Calculated properties

At the r²SCAN level, WS2 with 25% MoS2, doped with 10^20.62 cm⁻³ Nb, grown at 800 °C with anion share 1 and 10^−4 bar of hydrogen, annealed at 675 °C (remark: hydrogen from H2 or its compound with the anion, whichever gives it the lower chemical potential) shows a log₁₀ of the valence-band hole concentration in cm⁻³ of 20.62 and a supersaturation expressed as a chemical potential difference of 0.0981 eV. At the r2SCAN meta-GGA level, ErCd2Ga2 (I4/mmm, No. 139) (remark: 4f moments left out) shows a magnetic moment per atom of 0.00 μB per atom. According to r2SCAN meta-GGA, SrPt2ZnGa (I4mm, No. 107) has a ΔE_f of -0.77 eV/atom. At the r2SCAN meta-GGA level, Sc3BeC4 (Immm) shows an ω_max(Γ) without LO-TO splitting of 1151 cm-1, a wavenumber of the softest optical phonon of 181 cm-1 and an RMS phonon frequency of 490 cm-1. At the r2SCAN meta-GGA level, B11 TiAu (P4/nmm, No. 129) shows a mean atomic volume of 16.8 Å³ per atom. In experiments on TiAu (Pm-3m), the volume is 17.23 Å³/atom (diffraction). According to DFT-LDA, zinc-blende BP (F-43m) has a K_0 of 175 GPa. When it is measured, the bulk modulus is 172 GPa. At the r2SCAN meta-GGA level, La2ScAlO6 (R-3) shows a crystallographic density D_x of 6.14 g/cm^3, a ΔE vs. competing phases of 19 meV/atom and an atomisation energy per atom of 6.96 eV/atom. At the HSE06 hybrid DFT level, BiScKr2F6 (Fm-3m) shows a calculated bandgap of 7.14 eV. According to DFT (PBE), TiO2-II (Pbcn, No. 60) (uniaxial strain ε = -0.8% along [001]) has a strain energy E_s of 0.575 meV/atom and a stress along the uniaxial loading direction (positive for tension) of -2.015 GPa. According to DFT (PBEsol), Fe3Co3PtNi5 (Pm, No. 6) (uniaxial strain ε = +2.4% along [001]) has a magnetic moment per atom of 1.37 μB per atom. According to r2SCAN meta-GGA, B2CS (I-42d, No. 122) has a crystallographic density D_x of 3.09 g/cm^3 and an atomisation energy per atom of 5.96 eV/atom. At the HSEsol level, ordered Mg0.5Cd0.5S (I-42d, No. 122) shows a magnetic moment per atom of 0.00 μB per atom. At the DFT (PBEsol) level, 3R-CuRhO2 shows a harmonic average of the effective mass of holes over crystal directions of 2.036 mₑ. According to r2SCAN meta-GGA, ScAuGe (F-43m) has a mean atomic volume of 20.2 Å³ per atom. As measured, ScAuGe (P63mc) has a volume of 18.34 Å³/atom (diffraction). At the derived from r²SCAN and from harmonic phonons (PBEsol) level, GeO2 (P-31m, No. 162) shows a volumetric heat capacity at 298 K (PBEsol, harmonic approximation) of 3.17 MJ/(m³·K). According to GLLB-SC, CdHgZnTe3 (Imm2, No. 44) (under biaxial strain of -3% in the (001) plane) has a harmonic average of the effective mass of holes over crystal directions of 0.106 mₑ. At the PET-OMAD-S (machine-learned potential) level, SnOS (P213, No. 198) shows an isotropic aggregate V_P of 4.886 km/s, an isotropic aggregate V_S of 2.130 km/s and a θ_D from elastic constants of 286.7 K. According to DFT (PBE), thiospinel CuV2S4 has a ΔE_f of -0.78 eV/atom. According to r²SCAN+rVV10, B1 RbCl has a crystallographic density D_x of 2.86 g/cm^3, a ΔE vs. competing phases of -352 meV/atom and an atomisation energy per atom of 3.35 eV/atom. Experiment gives RbCl (Fm-3m) a density of 2.76 g/cm³ (NaCl type) and a cohesive energy of 3.17 eV per atom (NaCl structure). According to r2SCAN meta-GGA, alpha-MnAs (P63/mmc) has a crystallographic density D_x of 6.21 g/cm^3, an atomisation energy per atom of 3.50 eV/atom and a N(E_F) of 0.397 per eV per atom. Measurements on MnAs (P63/mmc) find a density of 6.18 g/cm³. According to DFT (PBEsol), KTaO2S (P4mm, No. 99) (remark: doubtful) has a harmonic average of the effective mass of holes over crystal directions of 1.361 mₑ. At the the Bethe-Salpeter equation (on r²SCAN's bands, from G0W0's gap) level, BaCaAs2O7 (P-1, No. 2) (gap: G0W0) shows a calculated first bright exciton energy (based on the G0W0 gap) of 6.34 eV. At the r²SCAN+rVV10 level, Ba3P14 (P-4m2, No. 115) shows a crystallographic density D_x of 3.13 g/cm^3 and an atomisation energy per atom of 3.89 eV/atom. At the r²SCAN+U level, NaCrTc2O6 (Cm) shows a mean atomic volume of 13.1 Å³ per atom. At the r²SCAN+rVV10 level, Fr2ZrAs2 (Ibam) shows a mean atomic volume of 40.9 Å³ per atom. At the r²SCAN+U level, ZrVF6 (Imma, No. 74) (remark: the magnetic order is undecided) shows a maximum atomic magnetic moment μ_max of 2.20 μ_B, a saturation magnetic polarisation J_s of 0.00 T and a FM stabilisation energy against the most favourable competing order of -0.7 meV per magnetic atom. At the r2SCAN meta-GGA level, B4CS4 (I-4, No. 82) shows a mean atomic volume of 11.3 Å³ per atom. According to r²SCAN+rVV10, Hf3N2S (P63/mmc) has a magnetic moment per atom of 0.00 μB per atom. At the optB88-vdW level, WC-type HfS shows a minimum optical phonon frequency ω_min at the Γ point (imaginary modes negative) of 297.1 cm-1. According to r²SCAN+U, Tl2NiMnO6 (R3) has a minimum energy spacing between the highest and second-highest valence bands near the band edge of 0.00 eV, a hole effective mass in the lightest direction of 2.86 mₑ, a largest principal effective mass of holes of 8.33 mₑ, an energy separation between the highest and second-highest valence bands at the VBM k-point of 0.12 eV, a splitting between the spin-up and spin-down conduction band minima of 0.04 eV and an absolute VBM offset between spin channels of 0.33 eV. According to r2SCAN meta-GGA, ZrCoSi (Pnma, No. 62) (remark: the magnetic order is undecided) has a magnetic moment per atom of 0.27 μB per atom. At the DFT (PBE) level, TaMo2B6 (R-3m, No. 166) (remark: doubtful: the cell and its end members may not have kept one structure) shows an excess enthalpy over a mechanical mixture of P6/mmm TaB2 and P6/mmm MoB2 of -12.94 meV/atom.